First-principles data

According to PBEsol, Al3PSb2 [I-4m2, tetragonal] has a volume of 26 Å³/atom.

According to r2SCAN, Ti3O [P-31c, trigonal] has a density of 4.91 g/cm³, an energy above competing phases of -16 meV/atom, a cohesive energy of 5.75 eV/atom and a states at Fermi level of 0.53 per eV per atom.

At the r2SCAN+rVV10, for the best-conducting or the mean polarisation level, MgIn2Te3 [I4/mmm, tetragonal] shows an energy of the lowest plasmon for the best-conducting or the mean polarisation of 1.59 eV.

At the PBE+U level, MnF3 [R-3, rhombohedral] shows a net moment of 1.0 μB/atom.

At the PBE level, Mn2VCl6 [P-31m] shows a largest atomic moment of 4.32 μB, a magnetisation of 0.35 T and a lead of parallel spins over the best other order of -59 meV per magnetic atom.

At the r2SCAN level, CaPr2Pd2 [C2/m, monoclinic] shows a density of 6.53 g/cm³, an energy above competing phases of 36 meV/atom and a states at Fermi level of 0.58 per eV per atom.

At the r2SCAN level, body-centered cubic Sn shows a volume of 27 Å³/atom. In the lab, Sn (I41/amd) shows a volume of 27.05 Å³/atom (diffraction).

According to r2SCAN, Ag2CdO4 [P-1, triclinic] has a volume of 15 Å³/atom.